Simulation summary

A substitutional O impurity at the N site (site 3 of 3) in AlB$_{3}$N$_{3}$As (space group Pm, monoclinic) (substitution level 1/12) was studied in r²SCAN, where its DOS near E$_{F}$ (about ±0.4 eV) equals 0.185 states/eV per atom. Within r2SCAN+U, the K$_{2}$FeP$_{2}$O$_{7}$ (001) surface (space group P$\bar{4}$2$_{1}$m, tetragonal) (terminated by 2 K, with 2 O beneath, from the bulk band edges) is found to have a CBM depth below vacuum of -0.82 eV. Within HSE06 + spin-orbit coupling, mobile holes (h⁺) in ordered Cd$_{0.25}$Zn$_{0.75}$S (space group P$\bar{4}$3m, cubic) is found to have a S (900 K, doping 1e+18 cm⁻³) of 748 μV/K, a S (900 K, doping 1e+19 cm⁻³) of 549 μV/K, a S (900 K, doping 1e+20 cm⁻³) of 353 μV/K and a S (900 K, doping 1e+21 cm⁻³) of 169 μV/K. Na$_{2}$SrOsO$_{5}$ (sodium strontium osmium oxide) (space group Immm, orthorhombic) was studied in HSE06, where its calculated E$_{g}$^dir equals 1.40 eV. N vacancy in Sr2NbN3 (space group C2/c) (site 8f at 0.17 0.34 0.37) was studied in DD-RSH-CAM (remark: further charges may be stable), where its ε(1-/0) − E$_{v}$ equals 3.39 eV and its E$_{c}$ − ε(1-/0) equals 0.49 eV. BaMg$_{2}$(BO$_{3}$)$_{2}$ (space group P$\bar{1}$, triclinic) was studied in HSE06, where its calculated E$_{g}$^dir equals 5.75 eV and its calculated band gap including spin-orbit coupling equals 5.61 eV. Within r2SCAN+rVV10, La$_{3}$SnSi (lanthanum tin silicide) (space group Cmmm, orthorhombic) is found to have a maximum local magnetic moment of 0.12 Bohr magnetons, a spontaneous magnetization of 0.00 T, an abs((N_↑ − N_↓)/(N_↑ + N_↓)) at E$_{F}$ of 0.00 % and an energy gain of the FM state over the most stable alternative spin configuration of -40 meV per magnetic atom. ScNiAs (scandium nickel arsenide) (space group Pnma, orthorhombic) was studied in r²SCAN, where its elastic stiffness constant C$_{44}$ equals 82.3 GPa, its elastic stiffness constant C$_{55}$ equals 73.7 GPa and its elastic stiffness constant C$_{66}$ equals 81.8 GPa. Interstitial Pt in amorphous InGaZnO$_{4}$ (averaged over sites) was studied in r²SCAN (remark: the same calculation in HSE06 failed its lab check; a learned potential made the glass; only 2 of 6 sites gave a value), where its ε(1-/0) − E$_{v}$ equals 2.31 eV. Sr$_{3}$Pt$_{4}$Sb$_{4}$ (strontium platinum antimonide) (space group Immm, orthorhombic) was studied in r2SCAN+rVV10, where its Fermi-level DOS including spin-orbit effects equals 0.46 per eV per atom. Within vdW-DF-C09, NiCu2Zn (space group P4/mmm) is found to have a V/N of 11.4 Å^3/atom. When NiCu2Zn (P4/mmm) is measured, the volume is 12.01 Å³/atom (diffraction). α-Ga4GeO8 (space group C2/m) was studied in LDA, where its calculated VBM–CBM gap equals 2.31 eV. B-ditantalum pentoxide (space group C2/c, monoclinic) was studied in r²SCAN, where its rms displacement u$_{rms}$ of Ta along [100] at T = 298 K equals 0.061 Å, its rms vibrational amplitude of Ta in the b direction at 298 K equals 0.060 Å, its u$_{rms}$ of Ta along c at 298 K equals 0.058 Å, its rms displacement u$_{rms}$ of O along [100] at T = 298 K equals 0.076 Å, its rms vibrational amplitude of O in the b direction at 298 K equals 0.076 Å and its u$_{rms}$ of O along c at 298 K equals 0.077 Å. Within r2SCAN+rVV10, P-62m SrP(10-10) on Fm-3m CaS(100) is found to have a work of separation (WoS) of 0.820 J m-2, a minimum interfacial distance of 2.95 Å and an interface dipole potential step ΔV of -0.0723 eV. Within r2SCAN+rVV10, Y6Sb2Te3S (space group C2/m) is found to have a volume-normalized absorption cross section of a small nanosphere in water (400–700 nm) of 15 μm²/μm³ and a volume-normalized absorption cross section of a small nanosphere in water (700–1350 nm) of 15 μm²/μm³. Within r2SCAN + spin-orbit coupling, PtGeSe$_{3}$ (space group C2/m, monoclinic) (remark: The undoped crystal's own electrons and holes change the coefficient by 10 μV/K or more up to 10¹⁸ per cm³ at 900 K, and the second set's often at heavier doping and lower temperature too. Those values hang on the gap, and on giving electrons and holes the same relaxation time. r2SCAN usually makes a gap too narrow. HSE06 gives these bands a gap of 1.34 eV) is found to have an undoped Seebeck coefficient at 600 K of -309 μV/K and an undoped Seebeck coefficient at 900 K of -240 μV/K. Within HSE06, ZrVP (zirconium vanadium phosphide) (space group P$\bar{6}$2m, hexagonal) is found to have a DOS near E$_{F}$ (about ±0.2 eV) of 0.176 states/eV per atom, a spin polarisation near the Fermi level of -48.19 % and a largest single-site spin moment (m$_{max}$) of 1.669 Bohr magnetons. scandium disilicide (space group P6/mmm, hexagonal) was studied in MACE-MPA-0 (machine-learned potential), where its softest optical mode frequency at q = 0 (negative if unstable) equals 127.4 cm^-1. Within r2SCAN+U, K$_{3}$MnF$_{6}$ (potassium manganese fluoride) (space group P2$_{1}$/c, monoclinic) is found to have an elastic stiffness constant C$_{46}$ of 5.4 GPa. Within r²SCAN, ZrTiCS (space group P6$_{3}$mc, hexagonal) is found to have a reflectance (λ = 450 nm) of 34 %, a reflectance (λ = 550 nm) of 42 %, a reflectance (λ = 633 nm) of 45 % and a reflectance (λ = 650 nm) of 47 %. Cu$_{16}$In$_{8}$Al$_{7}$SbS$_{32}$ (space group P$\bar{4}$, tetragonal) was studied in r2SCANh, where its calculated band gap including spin-orbit coupling equals 1.57 eV, its theoretical density equals 4.23 g/cc and its E$_{hull}$ (compound itself excluded from the hull) equals 22 meV/atom. Within r²SCAN, ordered Zn$_{0.5}$Cd$_{0.5}$S (space group P$\bar{4}$m2, tetragonal) (remark: doubtful) is found to have a directionally averaged lattice thermal conductivity κ$_{L}$ at 300 K of 14.36 W m⁻¹ K⁻¹. Within r2SCAN+rVV10 with HSE06 band edges, a substitutional O impurity at the I site in Re$_{6}$Se$_{7}$I$_{4}$ (space group R3c, rhombohedral) (6a site at (0, 0, 0.14)) is found to have a zero-phonon line for electron capture in charge state 0 of 1.91 eV, an E$_{rel}$ (e⁻ capture at q = 0) of 0.07 eV, a PL band maximum ħω_max for radiative capture of a CBM electron in charge state 0 of 1.84 eV and a PL FWHM (300 K, electron capture, initial charge 0) of 0.14 eV. Within r²SCAN, the Nb-V-W-Mo compound NbVWMo$_{2}$ (space group P2$_{1}$/m, monoclinic) is found to have a K$_{0}$ of 246 GPa. Within r2SCAN+rVV10 with HSE06 band edges, Se on the Te site in Ag$_{2}$CdSiTe$_{2}$Se$_{2}$ (space group C2, monoclinic) (in the growth limit that most favours this defect) is found to have an energy of formation for net charge 0 with the electron chemical potential at the VBM of 0.07 eV. Ca$_{2}$Ni$_{3}$RuSi$_{4}$ (calcium nickel ruthenium silicide) (space group P$\bar{4}$m2, tetragonal) was studied in r²SCAN, where its resistivity × MFP, worst axis equals 24.1 ×10⁻¹⁶ Ω m². A substitutional S impurity at the P site in beta-zinc diphosphide (space group P2$_{1}$/c, monoclinic) (4e site at (0.38, 0.57, 0.72), most favorable growth conditions for the defect) was studied in r2SCAN with HSE06 band edges, where its energy of formation for net charge +1 with the electron chemical potential at the VBM equals 1.11 eV, its energy of formation for net charge 0 with the electron chemical potential at the VBM equals 1.68 eV and its energy of formation for net charge -1 with the electron chemical potential at the VBM equals 2.74 eV. Within r2SCAN+rVV10, KPbGeBr$_{5}$ (space group C2/c, monoclinic) is found to have a Ge–Br nearest-neighbor distance of 2.54 Å, a Pb–Br nearest-neighbor distance of 2.94 Å and a K–Br nearest-neighbor distance of 3.22 Å. Within PBEsol, PbHg$_{4}$S$_{5}$ (lead mercury sulfide) (space group Imm2, orthorhombic) is found to have an effective mass of electrons of 0.52 m_0. 2H-WSe2 (space group P63/mmc) (-1% uniaxial strain along [0001]) was studied in GFN1-xTB (tight binding), where its energy relative to the unstrained structure equals 0.474 meV/atom and its uniaxial stress (tension positive) equals -0.841 GPa. ScWCr4 (space group F-43m) was studied in r²SCAN, where its Sc 3d PDOS at E$_{F}$ (states/eV/Sc atom) equals 0.25, its W 5d PDOS at E$_{F}$ (states/eV/W atom) equals 0.31 and its Cr 3d PDOS at E$_{F}$ (states/eV/Cr atom) equals 0.60. Pd$_{2}$SnTe (palladium tin telluride) (space group P$\bar{6}$m2, hexagonal) was studied in r2SCAN+rVV10, where its V/N equals 20.6 Å^3/atom.